According to r2SCAN meta-GGA, CuS2Tb (space group #14) has a heat capacity at constant volume (50 K) of 29.2 J/(mol K), a heat capacity at constant volume (100 K) of 59.6 J/(mol K), a heat capacity at constant volume (200 K) of 85.2 J/(mol K), a heat capacity at constant volume (298 K) of 92.4 J/(mol K), a heat capacity at constant volume (600 K) of 98.0 J/(mol K) and a heat capacity at constant volume (1000 K) of 99.2 J/(mol K).
According to r2SCAN meta-GGA, Mg5Ag6Ga (space group Immm) has a distance to the convex hull of 3 meV atom⁻¹, a crystal binding energy relative to isolated atoms of 2.56 eV atom⁻¹, an electronic DOS g(EF) of 0.26 per eV per atom, a bare linear specific-heat coefficient γb of 7.3 mJ/(mol K²) and a calculated density of 6.56 g cm⁻³.
At the PET-OMAD-S (machine-learned potential) level, HfO2 (hafnium(IV) oxide) (space group #12) shows a lowest ω_opt(Γ) (< 0 if imaginary) of 74.89 cm⁻¹, a directionally averaged linear coefficient of thermal expansion (CTE) at 300 K of 1.477 ppm/°C, a thermodynamic Grüneisen parameter γth at 300 K of 0.350, a molar heat capacity at constant pressure and 300 K of 58.23 J/(mol K) and a S at 298.15 K of 63.81 J/(mol K). In experiments on HfO2 (hafnia), the standard entropy is 14.18 cal/(mol K) (298.15 K). In experiments on HfO2 (phase not stated), the linear thermal expansion coefficient is 6.45 10⁻⁶/K (293 to 1973 K) and the heat capacity is 60.25 J/(mol K) (298.15 K).
According to PBEsol+DMFT at 600 K with a fixed double counting, BN2Ti4 (space group #63) has a share of the density of states projected onto magnetic ions at the poorer gap edge in dynamical mean-field theory (0 if there is no gap or a wide band sets it) of 0.00 % and an electronic heat capacity coefficient by DMFT of 7 mJ/(mol K²).
According to PBEsol+DMFT, Co3Mn5V3Zn (space group #156) (fixed Nb3Mn5Co3Zn cell) has a γel of 66.95 mJ/(mol K²).
At the r2SCAN meta-GGA level, Al20Cr2La (space group #227) shows a heat capacity at constant volume (50 K) of 80 J/(mol K), a heat capacity at constant volume (100 K) of 260 J/(mol K), a heat capacity at constant volume (200 K) of 448 J/(mol K), a heat capacity at constant volume (298 K) of 511 J/(mol K), a heat capacity at constant volume (600 K) of 557 J/(mol K) and a heat capacity at constant volume (1000 K) of 568 J/(mol K).
At the r2SCAN meta-GGA level, Au3CuLa3 (space group #44) shows a distance to the convex hull of 32 meV atom⁻¹, a crystal binding energy relative to isolated atoms of 4.45 eV atom⁻¹, an electronic DOS g(EF) of 0.81 per eV per atom, a bare linear specific-heat coefficient γb of 13.37 mJ/(mol K²), a calculated density of 9.84 g cm⁻³ and a formation energy E_f calculated with spin–orbit coupling (SOC) of -0.766 eV atom⁻¹.
According to r2SCAN meta-GGA, CrHfTa (space group #74) has a distance to the convex hull of 65 meV atom⁻¹, a crystal binding energy relative to isolated atoms of 5.87 eV atom⁻¹, an electronic DOS g(EF) of 1.09 per eV per atom, a bare linear specific-heat coefficient γb of 7.68 mJ/(mol K²), a calculated density of 12.75 g cm⁻³ and a formation energy E_f calculated with spin–orbit coupling (SOC) of 0.055 eV atom⁻¹.
At the r2SCAN meta-GGA level, YPd8Cu4 (space group I4/mmm) shows a distance to the convex hull of 13 meV atom⁻¹, a crystal binding energy relative to isolated atoms of 4.37 eV atom⁻¹, an electronic DOS g(EF) of 0.41 per eV per atom, a bare linear specific-heat coefficient γb of 12.6 mJ/(mol K²) and a calculated density of 10.26 g cm⁻³.
At the r2SCAN meta-GGA level, C15 Co2Lu shows a distance to the convex hull of 0.0 meV atom⁻¹, a crystal binding energy relative to isolated atoms of 4.79 eV atom⁻¹, an electronic DOS g(EF) of 1.10 per eV per atom, a bare linear specific-heat coefficient γb of 7.80 mJ/(mol K²) and a calculated density of 11.09 g cm⁻³. In experiments on it, the Sommerfeld coefficient is 26.55 mJ/(mol K²) (zero field, at 0 K, low-temperature heat capacity).
At the r2SCAN meta-GGA level, PdY2Zn (space group #123) shows a distance to the convex hull of 19 meV atom⁻¹, a crystal binding energy relative to isolated atoms of 4.09 eV atom⁻¹, an electronic DOS g(EF) of 0.61 per eV per atom, a bare linear specific-heat coefficient γb of 5.80 mJ/(mol K²) and a calculated density of 6.62 g cm⁻³.
At the r2SCAN+rVV10 level, Bi2Ge3Se6 (space group #160) shows a phonon contribution to the entropy (T = 50 K) of 85 J/(mol K), a phonon contribution to the entropy (T = 100 K) of 208 J/(mol K), a phonon contribution to the entropy (T = 200 K) of 375 J/(mol K), a phonon contribution to the entropy (T = 298 K) of 480 J/(mol K), a phonon contribution to the entropy (T = 600 K) of 669 J/(mol K) and a phonon contribution to the entropy (T = 1000 K) of 808 J/(mol K).
According to r2SCAN meta-GGA, Cu2Sr5Zn5 (space group #12) has a distance to the convex hull of 58 meV atom⁻¹, a crystal binding energy relative to isolated atoms of 2.14 eV atom⁻¹, an electronic DOS g(EF) of 0.59 per eV per atom, a bare linear specific-heat coefficient γb of 16.7 mJ/(mol K²) and a calculated density of 4.51 g cm⁻³.
According to r2SCAN meta-GGA, Cu4SiP8 (space group I41/a) has a phonon contribution to the entropy (T = 50 K) of 27 J/(mol K), a phonon contribution to the entropy (T = 100 K) of 95 J/(mol K), a phonon contribution to the entropy (T = 200 K) of 226 J/(mol K), a phonon contribution to the entropy (T = 298 K) of 329 J/(mol K), a phonon contribution to the entropy (T = 600 K) of 536 J/(mol K) and a phonon contribution to the entropy (T = 1000 K) of 697 J/(mol K).
According to r2SCAN meta-GGA, BaCF2O3Zn (space group #176) has a phonon contribution to the entropy (T = 50 K) of 16.8 J/(mol K), a phonon contribution to the entropy (T = 100 K) of 56.0 J/(mol K), a phonon contribution to the entropy (T = 200 K) of 128.8 J/(mol K), a phonon contribution to the entropy (T = 298 K) of 183.2 J/(mol K), a phonon contribution to the entropy (T = 600 K) of 296.8 J/(mol K) and a phonon contribution to the entropy (T = 1000 K) of 390.4 J/(mol K).
At the PET-OMAD-S (machine-learned potential) level, wurtzite GaN (space group P63mc) shows a directionally averaged linear coefficient of thermal expansion (CTE) at 300 K of 4.124 ppm/°C, a thermodynamic Grüneisen parameter γth at 300 K of 0.861, a molar heat capacity at constant pressure and 300 K of 35.96 J/(mol K) and a S at 298.15 K of 33.86 J/(mol K). Experiment gives it a linear thermal expansion coefficient of 5.6 10⁻⁶/K (single crystal, substrate), a heat capacity of 35.4 J/(mol K) (single crystal, 298 K, DSC) and a standard entropy of 36.5 J/(mol K) (powder, 298 K, heat-capacity calorimetry).
At the PBEsol+DMFT level, CoFeSiW (space group #216) (fixed NbFeCoSi cell) shows a γel of 49.92 mJ/(mol K²).
At the r2SCAN meta-GGA level, Cu4Ga3NiY2 (space group #115) shows a distance to the convex hull of 92 meV atom⁻¹, a crystal binding energy relative to isolated atoms of 4.08 eV atom⁻¹, an electronic DOS g(EF) of 0.60 per eV per atom, a bare linear specific-heat coefficient γb of 14.2 mJ/(mol K²) and a calculated density of 7.11 g cm⁻³.
At the PBEsol+DMFT level, RhPt2Ga2 (space group P-3m1) shows a γel of 2.435 mJ/(mol K²).
At the r2SCAN, harmonic, at constant volume level, TiBeSi (space group P63/mmc) shows a molar heat capacity at constant volume at 298 K (harmonic, r²SCAN) of 56.7 J/(mol K).
At the PBEsol+DMFT level, CCo6In2N (space group #225) shows a γel of 59.63 mJ/(mol K²).
According to r2SCAN meta-GGA, Li5Pt2H9 (space group I4/mcm) has a heat capacity at constant volume (50 K) of 45 J/(mol K), a heat capacity at constant volume (100 K) of 96 J/(mol K), a heat capacity at constant volume (200 K) of 176 J/(mol K), a heat capacity at constant volume (298 K) of 227 J/(mol K), a heat capacity at constant volume (600 K) of 307 J/(mol K) and a heat capacity at constant volume (1000 K) of 352 J/(mol K).
At the PBEsol+DMFT level, Ta3Nb2 (space group R-3m) shows a γel of 14.750 mJ/(mol K²).
At the r2SCAN meta-GGA level, CrGa2Pt9 (space group #123) shows a distance to the convex hull of 20 meV atom⁻¹, a crystal binding energy relative to isolated atoms of 5.44 eV atom⁻¹, an electronic DOS g(EF) of 0.97 per eV per atom, a bare linear specific-heat coefficient γb of 27.5 mJ/(mol K²), a calculated density of 18.09 g cm⁻³ and a formation energy E_f calculated with spin–orbit coupling (SOC) of -0.388 eV atom⁻¹.
According to r2SCAN meta-GGA, CdMg3O4 (space group #31) has a phonon contribution to the entropy (T = 50 K) of 9.6 J/(mol K), a phonon contribution to the entropy (T = 100 K) of 33.6 J/(mol K), a phonon contribution to the entropy (T = 200 K) of 90.4 J/(mol K), a phonon contribution to the entropy (T = 298 K) of 144.0 J/(mol K), a phonon contribution to the entropy (T = 600 K) of 263.2 J/(mol K) and a phonon contribution to the entropy (T = 1000 K) of 360.8 J/(mol K).
According to r2SCAN meta-GGA, Pt2Ti5V (space group #115) has a distance to the convex hull of 2 meV atom⁻¹, a crystal binding energy relative to isolated atoms of 5.60 eV atom⁻¹, an electronic DOS g(EF) of 0.79 per eV per atom, a bare linear specific-heat coefficient γb of 14.88 mJ/(mol K²), a calculated density of 9.09 g cm⁻³ and a formation energy E_f calculated with spin–orbit coupling (SOC) of -0.673 eV atom⁻¹.
At the r2SCAN meta-GGA level, AuPtSr2 (space group #38) shows a distance to the convex hull of 8 meV atom⁻¹, a crystal binding energy relative to isolated atoms of 4.04 eV atom⁻¹, an electronic DOS g(EF) of 0.39 per eV per atom, a bare linear specific-heat coefficient γb of 3.64 mJ/(mol K²), a calculated density of 8.47 g cm⁻³ and a formation energy E_f calculated with spin–orbit coupling (SOC) of -0.833 eV atom⁻¹.
According to r2SCAN meta-GGA, GeZnZr2 (space group #11) has a distance to the convex hull of 31 meV atom⁻¹, a crystal binding energy relative to isolated atoms of 4.85 eV atom⁻¹, an electronic DOS g(EF) of 0.57 per eV per atom, a bare linear specific-heat coefficient γb of 5.32 mJ/(mol K²) and a calculated density of 7.05 g cm⁻³.
At the r2SCAN+rVV10 level, AmCsTe4 (space group #125) shows a distance to the convex hull of 9 meV atom⁻¹, a crystal binding energy relative to isolated atoms of 3.25 eV atom⁻¹, an electronic DOS g(EF) of 0.48 per eV per atom, a bare linear specific-heat coefficient γb of 6.78 mJ/(mol K²), a calculated density of 6.49 g cm⁻³ and a formation energy E_f calculated with spin–orbit coupling (SOC) of -1.012 eV atom⁻¹.
At the PBEsol+DMFT level, a sheet of MnV2S6 (space group C2/m) (2 layers) shows a γel of 29.358 mJ/(mol K²).
At the r2SCAN meta-GGA level, AsCu5Se6 (space group #12) shows a distance to the convex hull of 107 meV atom⁻¹, a crystal binding energy relative to isolated atoms of 3.22 eV atom⁻¹, an electronic DOS g(EF) of 0.45 per eV per atom, a bare linear specific-heat coefficient γb of 12.7 mJ/(mol K²) and a calculated density of 6.69 g cm⁻³.
At the PBEsol+DMFT level, PdPtSc2 (space group #225) shows a γel of 5.824 mJ/(mol K²).